DFT results

compound & space group & system & functional & remark & result & measured \\
\hline
InGa2Sb3 & I-4m2 & - & PBEsol & without LO-TO splitting & highest zone-center phonon 209 cm-1 & - \\
CsPbBiF6 & P3m1, no. 156 & - & PBE0 & - & computed band gap 6.14 eV & - \\
Hg(SCN)2 & C2/m, no. 12 & - & r2SCAN & - & electronic permittivity 3.59; lowest optical vibration at Γ 28 cm⁻¹; highest vibration at Γ, with the longitudinal shift 2169 cm⁻¹ & - \\
AuCu3-type YPd3 & - & - & r2SCAN, from the Fermi surface & - & mean plasma frequency 4.70 eV & - \\
Rb2Sr(TeO3)2 & P-3, no. 147 & - & r2SCAN & - & density 4.21 g/cm³; energy above competing phases 42 meV/atom; cohesive energy 4.06 eV/atom & - \\
Rb2InBrCl2 & I4/mmm, no. 139 & - & HSE06 & - & computed least direct gap 2.63 eV & - \\
Ba2MnTeO6 & Fm-3m, no. 225 & transition: Néel & r2SCAN+U fit to orders, Monte Carlo & - & Néel temperature by the fit to orders 26 K & Néel temperature = 20 K \\
zinc-blende BeS & F-43m & - & PBEsol & - & Poisson's ratio (Hill average) 0.223; longitudinal speed of sound in a polycrystal 8.782 km/s; transverse speed of sound in a polycrystal 5.243 km/s; elastic Debye temperature 714.4 K & - \\
TaMo & Pm-3m, no. 221 & - & optB88-vdW & - & computed band gap 0.00 eV & - \\
CsBaMoF6 & F-43m, no. 216 & - & r2SCAN+U & - & density 4.02 g/cm³ & - \\
Pr2O3 & P-4m2, no. 115 & - & r2SCAN & - & formation energy -3.35 eV/atom & Pr2O3 (phase not stated): formation enthalpy = -436.8 kcal/mol (298 K, combustion calorimetry) \\
Ti3IrC2 & P63/mmc, no. 194 & - & r2SCAN & - & density 8.39 g/cm³; energy above competing phases 71 meV/atom; cohesive energy 6.97 eV/atom; states at Fermi level 0.37 per eV per atom & - \\
TiTaMoO6 & P-31m, no. 162 & transition: Néel & PBE force theorem, mean field & - & mean-field Néel temperature by the force theorem 775 K & - \\
Co4GaS8 & F-43m, no. 216 & - & r2SCAN & the magnetic order is undecided & magnetic moment 0.07 μB/atom & - \\
BaPdBr6 & P312 & - & rev-vdW-DF2 & - & volume 37.4 Å³/atom & - \\
α-quartz BeF2 & - & - & r2SCAN0 & - & computed widest gap near the Fermi level 11.74 eV; computed gap between filled and empty levels 11.74 eV & - \\